Computed values

compound & symmetry & case & theory & result & measured \\
\hline
C$_6$H$_{15}$SSb & P31c, trigonal & - & r2SCAN+rVV10 & energy above hull 109 meV/atom; cohesive energy 3.91 eV/atom; density 1.79 g/cm³; formation energy with spin-orbit coupling -0.124 eV/atom & - \\
Zr$_3$FeIr$_2$Ga$_2$Al & Cm, monoclinic & - & r²SCAN & log moment slope with log volume 1.59; hydrostatic bulk modulus 158 GPa & - \\
Sr4GeSeI2 & P2/m & on the lattice of Sr4GeTeI2 & optB88-vdW & lowest optical phonon at the zone centre (negative if imaginary) 40.72 cm⁻¹ & - \\
TbCr$_6$Ge$_6$ & Amm2, orthorhombic & - & r²SCAN & volume 15.8 Å³/atom & - \\
NiAu$_2$GaO$_6$ & C2/c, monoclinic & - & r2SCAN+U & sizes of spin moments (with spin-orbit coupling, Ni) 1.00 μB & - \\
LiInSiO4 & Pnma & - & r²SCAN & rms displacement at 298 K (Si, a) 0.063 Å; rms displacement at 298 K (Si, b) 0.067 Å; rms displacement at 298 K (Si, c) 0.062 Å; rms displacement at 298 K (O, a) 0.080 Å; rms displacement at 298 K (O, b) 0.085 Å; rms displacement at 298 K (O, c) 0.077 Å & - \\
Zr$_4$IrGa & I422, tetragonal & neutral B interstitial, 24-atom host supercell & r2SCAN+SOC & density of states within about 0.4 eV of the Fermi level 0.931 states/eV per atom & - \\
M'-type lutetium tantalate & - & (100)-plane biaxial strain: -1.2% & HSE & calculated smallest direct gap 6.059 eV & - \\
CrVS$_4$ & C2, monoclinic & - & r2SCAN+rVV10 & net moment 0.50 μB/atom & - \\
C$_5$H$_9$NO$_3$S & P1, triclinic & - & HSE06+D3(BJ) & volume 9.3 Å³/atom & volume = 9.70 Å³/atom (298 K, diffraction) \\
YRh$_5$SnP$_2$ & P4/mmm, tetragonal & - & r²SCAN & energy of formation -0.94 eV/atom & - \\
BaAu3 & R-3m & - & r²SCAN & permittivity at 633 nm (ε1) -6.8; permittivity at 633 nm (ε2) 8.7 & - \\
Ca$_2$AsPO$_7$ & Cm, monoclinic & - & r²SCAN & energy above hull 25 meV/atom; cohesive energy 5.38 eV/atom; density 3.29 g/cm³ & - \\
F-43m ZnSe(110) on P42/mnm ZnF2(110), fit 2 & - & - & r2SCAN+rVV10 & work of separation 0.329 J/m²; shortest distance across 2.10 Å; interface dipole -0.471 eV & - \\
NiRuP & F-43m, cubic & - & r²SCAN & calculated band gap 0.00 eV & - \\
K$_3$Mg$_2$Cl$_7$ & I4/mmm, tetragonal & - & diffusion Monte Carlo on cohesion (with LDA's fixed nodes, against r2SCAN) & correction by diffusion Monte Carlo to the cohesive energy 0.07 eV per atom & - \\
Ti$_2$Rh$_6$H & Fm-3m, cubic & - & r²SCAN & nearest neighbours (Rh–H) 1.94 Å; nearest neighbours (Ti–Rh) 2.72 Å & - \\
Bi2Si2O7 & C2/m & interstitial O & r2SCAN with HSE06 band edges & emission width at 300 K (electron capture at charge -1) 0.70 eV & - \\
PdV$_2$O$_6$ & C2/c, monoclinic & - & r2SCAN+U & bulk modulus 59 GPa & - \\
CsRe$_3$Se$_4$Br$_2$ & P2$_1$/c, monoclinic & - & r2SCAN+rVV10 & distance to the next valence band 0.00 eV & - \\
C$_{10}$H$_{18}$Cl$_2$CoN$_6$ & P-1, triclinic & - & r2SCAN+rVV10 & energy above hull 156 meV/atom; cohesive energy 4.41 eV/atom; density 1.63 g/cm³ & - \\
Hf$_5$Te$_4$ & I4/m, tetragonal & - & GGA-PBEsol & electron phonon coupling lambda 0.40; three lowest branches share of lambda 30 %; superconducting temperature 0.17 K; superconducting temperature anisotropic 0.20 K; superconducting temperature by McMillan's formula 0.20 K; superconducting temperature by Allen and Dynes formula 0.21 K & - \\
MnAuInTe$_3$ & Cmcm, orthorhombic & - & r2SCAN+rVV10 & site moments (Mn) 4.06 μB & - \\
AlB2-type manganese diboride & - & - & r2SCAN0 & energy of formation -0.18 eV/atom & formation enthalpy = -94.1 kJ/mol (hexagonal, 298.15 K) \\